DFT results

- Y<sub>2</sub>MgPd<sub>5</sub>Zn<sub>2</sub> [P4/mbm, No. 127]: DFT (r2SCAN) atomic volume 17.6 A^3/atom
- CuZn2AlSe4 [I-42m]: r2SCAN+rVV10 atomic volume 21.9 A^3/atom
- Sr2ZrPbO6 [P21/c]: SevenNet-0 (machine-learned potential) atomic volume 14.8 A^3/atom
- Tm<sub>4</sub>Zn<sub>5</sub>Ge<sub>6</sub> [Cmc2<sub>1</sub>, No. 36]: DFT (r2SCAN) atomic volume 19.2 A^3/atom; vs experiment: volume 19.42 Å³/atom (diffraction)
- PtP<sub>2</sub>S<sub>6</sub> [R3, No. 146]: r2SCAN+rVV10 atomic volume 20.7 A^3/atom
- Cd<sub>3</sub>Hg<sub>5</sub>S<sub>7</sub>Se [P3m1, No. 156]: DFT (PBEsol) atomic volume 25.7 A^3/atom
- UPSe [P4/nmm, No. 129]: DFT (r2SCAN) atomic volume 21.8 A^3/atom; vs experiment: volume 21.30 Å³/atom (diffraction)
- Ni<sub>4</sub>Pd<sub>5</sub> [Immm, No. 71]: DFT (r2SCAN) atomic volume 13.3 A^3/atom
- Ce<sub>4</sub>Y<sub>11</sub>S<sub>22</sub> [C2/m, No. 12]: DFT (r2SCAN) atomic volume 24.1 A^3/atom
- Zr<sub>8</sub>SiGe<sub>3</sub> [P422, No. 89]: TM atomic volume 19.6 A^3/atom
- Cs<sub>2</sub>Pb<sub>2</sub>I<sub>2</sub>Cl<sub>3</sub>Br [Amm2, No. 38]: DFT (r2SCAN) atomic volume 40.3 A^3/atom
- ScGaAlN<sub>3</sub> [Imm2, No. 44], -0.75% uniaxial strain along [010]: DFT (r2SCAN) atomic volume 9.8 A^3/atom
- Hf6FeCo [Amm2]: DFT (r2SCAN) atomic volume 19.2 A^3/atom
- Mg<sub>4</sub>BC [P3m1, No. 156]: PET-OMat-S (machine-learned potential) atomic volume 14.9 A^3/atom
- Ta2Ti3C2N3 [P-6m2]: MACE-MPA-0 (machine-learned potential) atomic volume 10.6 A^3/atom
- Co<sub>2</sub>HfSi<sub>2</sub> [I4/mmm, No. 139], +0.75% biaxial strain in the (100) plane: optB88-vdW atomic volume 13.5 A^3/atom
- CaTl2GeSe4 [I-42m]: PBE0-1/3 atomic volume 28.8 A^3/atom
- Ga4CO4 [Cmc21]: DFT (r2SCAN) atomic volume 13.6 A^3/atom
- Sr<sub>3</sub>LaAl<sub>8</sub> [R3m, No. 160]: DFT (r2SCAN) atomic volume 23.1 A^3/atom
- BeCdSi<sub>2</sub>As<sub>4</sub> [I-4, No. 82]: r2SCAN+rVV10 atomic volume 21.2 A^3/atom
- Pb<sub>2</sub>HgO<sub>2</sub>Cl<sub>2</sub> [C2/m, No. 12]: DFT-LDA atomic volume 20.2 A^3/atom
- Ag<sub>2</sub>GeTe<sub>3</sub> [Imm2, No. 44]: DFT (r2SCAN) atomic volume 31.4 A^3/atom
- CrCo<sub>5</sub> [C2/m, No. 12]: DFT (r2SCAN) atomic volume 11.1 A^3/atom
- RuIr<sub>3</sub> [I4/mmm, No. 139]: vdW-DF3-opt2 atomic volume 14.1 A^3/atom
- Zr3O3N2 [Cmcm]: r2SCAN+rVV10 atomic volume 14.2 A^3/atom
- InGa<sub>2</sub>Al<sub>2</sub>P<sub>5</sub> [Imm2, No. 44]: GFN1-xTB (tight binding) atomic volume 22.6 A^3/atom
- tellurium disulfide (TeS<sub>2</sub>) [Fdd2, No. 43]: DFT (r2SCAN) atomic volume 28.0 A^3/atom
- Sc<sub>6</sub>GaSi<sub>2</sub> [Immm, No. 71]: DFT (r2SCAN) atomic volume 20.5 A^3/atom
- double perovskite cesium sodium scandium chloride [Fm-3m, No. 225]: r2SCAN+rVV10 atomic volume 28.2 A^3/atom
- Zr<sub>3</sub>Pd<sub>4</sub>As<sub>4</sub> [Pm, No. 6]: DFT (r2SCAN) atomic volume 18.2 A^3/atom
- Ti5B4C3 [R-3m]: DFT (r2SCAN) atomic volume 9.4 A^3/atom
- Mg<sub>3</sub>NSb [Pm-3m, No. 221], at 5 GPa: MACE-MPA-0+D3(BJ) (machine-learned potential) atomic volume 15.2 A^3/atom